First-principles data

Within LDA, trigonal Al1 B3 P4 in P3m1, No. 156 is found to have a density of states within about 0.2 eV of the Fermi level of 0.134 states/eV per atom.
Within GGA-PBEsol, tetragonal Al5 Ta3 in P4/mmm, No. 123 is found to have a lowest optical phonon at the zone centre (negative if imaginary) of 89.34 cm⁻¹, a resistivity from phonons at 300 K (in the basal plane) of 38.65 μΩ cm, a resistivity from phonons at 300 K (along c) of 56.64 μΩ cm and an electrons' mean free path at 300 K of 6.386 nm.
Within r²SCAN, tetragonal Ag1 F1 Se1 Sr1 in P4/nmm, No. 129 is found to have an energy of formation of -2.26 eV per atom.
orthorhombic Ge2 Li1 Pd1 in Pbam, No. 55 (wavelength: 800, thickness: 10) was studied in r²SCAN, where its least plasma energy over polarisations equals 2.81 eV, its ratio of the second-greatest to the greatest of the three principal plasma energies equals 0.82, its lightness L* equals 83, its redness a* equals -1, its yellowness b* equals 2 and its chroma C* equals 2.
tetragonal lithium bismuthide (Li3Bi) in I4/m, No. 87 was studied in GGA-PBE, where its volume equals 23.6 Å³ per atom.
As measured, MgRh (Pm-3m) has a volume of 14.88 Å³/atom (diffraction). Within r²SCAN, B2 MgRh is found to have a volume of 14.7 Å³ per atom.
rhombohedral copper(III) fluoride (CuF3) in R-3c, No. 167 was studied in HSE, where its calculated band gap equals 3.66 eV.
tetragonal F5 N1 V4 in I41/amd, No. 141 was studied in r2SCAN+U, where its density equals 4.31 g/cm³ and its energy above competing phases equals 192 meV/atom.